Simulation summary

We ran r2SCAN on orthorhombic magnesium molybdenum nitride Mg3MoN4 (space group Pmn21, #31) (remark: doubtful) and found that its hole mass (harmonic mean over directions) is 1.693 m_e. When monoclinic Cs2HSbZn (space group P21/m, #11) is calculated with r2SCAN (remark: doubtful), the hole mass (harmonic mean over directions) is 0.354 m_e. When triclinic ordered CuIn0.5Al0.5SSe (space group P1, #1) (under 4.5 GPa) is calculated with PBEsol, the hole mass (harmonic mean over directions) is 0.403 m_e. When orthorhombic O5PRbTi (space group Pna21, #33) is calculated with LDA+U (remark: doubtful), the hole mass (harmonic mean over directions) is 2.161 m_e. When rhombohedral beryllium cadmium zinc selenide Be3Cd2Zn2Se7 (space group R3m, #160) is calculated with PBEsol, the hole mass (harmonic mean over directions) is 0.451 m_e, the shear modulus (Hill average) is 28.26 GPa, the Young's modulus (Hill average) is 73.83 GPa, the elastic constant C11 is 98.98 GPa and the elastic constant C12 is 40.49 GPa. When orthorhombic rubidium sodium titanium telluride Rb2Na2TiTe4 (space group C222, #21) is calculated with PBEsol, the hole mass (harmonic mean over directions) is 0.799 m_e and the highest zone-centre vibration of the computed cell is 284.6 cm⁻¹. When monoclinic potassium palladium sulfide K2PdS3 (space group C2/m, #12) is calculated with PBEsol (remark: doubtful), the hole mass (harmonic mean over directions) is 1.315 m_e. When orthorhombic AlAs3BGa (space group Imm2, #44) is calculated with LDA, the hole mass (harmonic mean over directions) is 0.183 m_e, the shear modulus (Hill average) is 56.15 GPa, the Young's modulus (Hill average) is 139.3 GPa, the Poisson's ratio (Hill average) is 0.240 and the Vickers hardness (empirical estimate) is 8.478 GPa. When Mg4ZnCdO6 (space group C2/m) is calculated with N12, the hole mass (harmonic mean over directions) is 1.116 m_e. When monoclinic cesium potassium indium iodide Cs2KInI4 (space group P2/m, #10) is calculated with mBEEF (remark: doubtful), the hole mass (harmonic mean over directions) is 1.551 m_e. When triclinic Br6PdTe2 (space group P-1, #2) (under 8 GPa) is calculated with LDA, the hole mass (harmonic mean over directions) is 0.587 m_e. When cubic AsNSi (space group P213, #198) is calculated with PBEsol, the hole mass (harmonic mean over directions) is 0.353 m_e and the energy of mixing from SiN2 and SiAs2 in the Pa-3 structure is 403.0 meV/atom. When orthorhombic ordered ZnSn0.5Ge0.5N2 (space group Pmn21, #31) (+2.25% (010) biaxial strain, out-of-plane dimension fixed) is calculated with PBEsol, the hole mass (harmonic mean over directions) is 0.213 m_e, the energy relative to the unstrained cell is 14.22 meV/atom and the mean in-plane stress, positive in tension is 8.042 GPa. We ran rVV10 on monoclinic C20H8S2 (space group P21/c, #14) (under 6 GPa) and found that its hole mass (harmonic mean over directions) is 8.982 m_e. We ran TASK on rhombohedral SbSe3Tl3 (space group R3m, #160) (remark: doubtful) and found that its hole mass (harmonic mean over directions) is 0.463 m_e. Experiment gives CsPbBr3 (Pnma) a hole mass of 0.26 m_e (angle-resolved photoelectron spectroscopy). We ran SCAN on orthorhombic cesium lead bromide (space group Pnma, #62) and found that its hole mass (harmonic mean over directions) is 1.511 m_e. When trigonal sodium aluminum molybdate (space group P-3m1, #164) is calculated with LDA+U (remark: doubtful), the hole mass (harmonic mean over directions) is 2.505 m_e. When trigonal Al6SSe3Te2 (space group P3m1, #156) is calculated with r2SCAN+D3(BJ), the hole mass (harmonic mean over directions) is 0.342 m_e, the shear modulus (Hill average) is 18.08 GPa, the Young's modulus (Hill average) is 44.96 GPa, the elastic constant C11 is 95.16 GPa and the elastic constant C12 is 24.78 GPa. We ran TPSS on AsO2 (space group C2/m) (remark: doubtful) and found that its hole mass (harmonic mean over directions) is 0.940 m_e. When monoclinic Br2ClCs4H (space group P2/m, #10) is calculated with PBEsol (remark: doubtful), the hole mass (harmonic mean over directions) is 2.834 m_e. We ran r2SCAN on orthorhombic yttrium tantalate (space group Pmn21, #31) and found that its hole mass (harmonic mean over directions) is 3.349 m_e. When monoclinic Ba2La3N3O3Sr (space group Cm, #8) is calculated with PBEsol (remark: doubtful: it relaxed to a cell whose proportions differ from the given one's by over 8%), the hole mass (harmonic mean over directions) is 1.034 m_e, the shear modulus (Hill average) is 19.87 GPa, the Young's modulus (Hill average) is 55.76 GPa, the highest zone-centre vibration of the computed cell is 448.8 cm⁻¹, the energy of mixing from BaLaNO and SrLaNO in the R3m structure is 2.621 meV/atom and the Poisson's ratio (Hill average) is 0.403. When tetragonal CdCu2S4Si (space group I-42m, #121) is calculated with r2SCAN, the hole mass (harmonic mean over directions) is 0.620 m_e. We ran HSE06 on cubic KN2P (space group Fd-3m, #227) (remark: doubtful) and found that its hole mass (harmonic mean over directions) is 0.678 m_e. We ran r2SCAN on CsPS2 (space group R-3m) and found that its hole mass (harmonic mean over directions) is 0.514 m_e. When rhombohedral ordered Cs2S0.5Se0.5 (space group R-3m, #166) is calculated with HLE17 (remark: doubtful), the hole mass (harmonic mean over directions) is 3.154 m_e. We ran LDA on monoclinic ordered Ga0.5Al0.5N (space group C2/m, #12) and found that its hole mass (harmonic mean over directions) is 0.611 m_e. When Cs3BiAs6Se12 (space group P-3) is calculated with r2SCAN+rVV10, the hole mass (harmonic mean over directions) is 1.903 m_e. We ran PBEsol on rhombohedral potassium tin phosphide KSnP (space group R3m, #160) and found that its hole mass (harmonic mean over directions) is 0.401 m_e, its shear modulus (Hill average) is 19.06 GPa, its Young's modulus (Hill average) is 47.50 GPa, its elastic constant C11 is 68.03 GPa and its elastic constant C12 is 21.28 GPa. When HfSn2SSe5 (space group P3m1) is calculated with PBEsol, the hole mass (harmonic mean over directions) is 0.542 m_e. We ran LDA on SeOI2 (space group P21/m) (on the lattice of SOI2) and found that its hole mass (harmonic mean over directions) is 1.440 m_e. We ran PBEsol on trigonal BiCsGeI6 (space group P-31m, #162) and found that its hole mass (harmonic mean over directions) is 1.192 m_e, its highest zone-centre vibration of the computed cell is 167.5 cm⁻¹ and its energy relative to the P312 order is 44.92 meV/atom.